Calculated properties

Heusler Ir2MnAl [Fm-3m]
functional: r2SCAN
mean atomic volume: 14 Å3/atom

KZnSb (potassium zinc antimonide) [P-6m2], +1.5% biaxial strain in the (0001) plane
functional: PET-MAD-S 1.6 (machine-learned potential)
mean atomic volume: 32 Å3/atom
experiment: unstrained KZnSb (P63/mmc): volume 31.24 Å³/atom (diffraction)